Simulation summary

r²SCAN gives MnAlCr2Se6 [R3] (at 600 K) (remark: metallic, and in good metals electrons carry most of the heat; the lattice part leaves out scattering by electrons, so may be too high) an a-axis phonon thermal conductivity κph of 2.1 W/m·K, a lattice thermal conductivity along the b axis of 2.1 W/m·K and a lattice thermal conductivity κl in the c direction of 2.7 W/m·K. r²SCAN predicts that cadmium selenite [Pnma, No. 62] (at a temperature of 300 K) has an a-axis phonon thermal conductivity κph of 3.3 W/m·K, a lattice thermal conductivity along the b axis of 3.9 W/m·K and a lattice thermal conductivity κl in the c direction of 4.3 W/m·K. r2SCAN+rVV10 gives GaSe2 [P-1, No. 2] (at a temperature of 300 K) an a-axis phonon thermal conductivity κph of 6.9 W/m·K, a lattice thermal conductivity along the b axis of 1.0 W/m·K and a lattice thermal conductivity κl in the c direction of 4.3 W/m·K. r²SCAN predicts that CsPdAlF6 [Pnma, No. 62] (at a temperature of 300 K) has a phonon thermal conductivity of 1.2 W/m·K, a phonon thermal conductivity of the isotopically pure crystal of 1.2 W/m·K, a κph with boundary scattering for 100 nm grains of 1.1 W/m·K, a thermal diffusivity due to phonons of 0.53 mm²/s, a volumetric heat capacity at constant volume of 2.24 MJ/(m³ K) and a heat-capacity-weighted relative anharmonic linewidth (% of phonon frequency) of 5.2. r2SCAN+rVV10 predicts that Ag3VSe2S2 [Cmm2, No. 35] (at a temperature of 300 K) has an a-axis phonon thermal conductivity κph of 1.0 W/m·K, a lattice thermal conductivity along the b axis of 1.1 W/m·K and a lattice thermal conductivity κl in the c direction of 1.1 W/m·K. r²SCAN predicts that CaMn2P2 [P-3m1, No. 164] (at a temperature of 300 K) has an a-axis phonon thermal conductivity κph of 11 W/m·K, a lattice thermal conductivity along the b axis of 11 W/m·K and a lattice thermal conductivity κl in the c direction of 9.4 W/m·K. r2SCAN+U predicts that iron(III) oxyfluoride [Pnma, No. 62] (at a temperature of 600 K) has an a-axis phonon thermal conductivity κph of 2.7 W/m·K, a lattice thermal conductivity along the b axis of 5.5 W/m·K and a lattice thermal conductivity κl in the c direction of 3.2 W/m·K. r2SCAN+rVV10 gives MgZnSnSe4 [I-4, No. 82] (at a temperature of 300 K) an a-axis phonon thermal conductivity κph of 4.7 W/m·K, a lattice thermal conductivity along the b axis of 4.7 W/m·K and a lattice thermal conductivity κl in the c direction of 5.4 W/m·K. r²SCAN gives scandium sesquiselenide [C2/m, No. 12] (at a temperature of 600 K) a phonon thermal conductivity of 2.2 W/m·K, a phonon thermal conductivity of the isotopically pure crystal of 2.2 W/m·K, a κph with boundary scattering for 100 nm grains of 1.7 W/m·K, a thermal diffusivity due to phonons of 1.3 mm²/s, a volumetric heat capacity at constant volume of 1.69 MJ/(m³ K) and a heat-capacity-weighted relative anharmonic linewidth (% of phonon frequency) of 3.4. r²SCAN gives post-aragonite barium carbonate (at a temperature of 300 K) an a-axis phonon thermal conductivity κph of 1.1 W/m·K, a lattice thermal conductivity along the b axis of 1.6 W/m·K and a lattice thermal conductivity κl in the c direction of 1.6 W/m·K. As measured, BaCO3 (Pnma) has a thermal conductivity of 2.3 W/(m K) (polycrystal, 99% dense, 308 K, steady state). r2SCAN+U predicts that calcium-ferrite-type CaCr2O4 (at a temperature of 300 K) has a phonon thermal conductivity of 20 W/m·K, a phonon thermal conductivity of the isotopically pure crystal of 21 W/m·K, a κph with boundary scattering for 100 nm grains of 12 W/m·K, a thermal diffusivity due to phonons of 6.8 mm²/s, a volumetric heat capacity at constant volume of 2.99 MJ/(m³ K) and a heat-capacity-weighted relative anharmonic linewidth (% of phonon frequency) of 0.69. r²SCAN predicts that KZn4(BO3)3 [P2/c] (at 300 K) has a phonon thermal conductivity of 0.91 W/m·K, a phonon thermal conductivity of the isotopically pure crystal of 0.92 W/m·K, a κph with boundary scattering for 100 nm grains of 0.87 W/m·K and a volumetric heat capacity at constant volume of 2.21 MJ/(m³ K).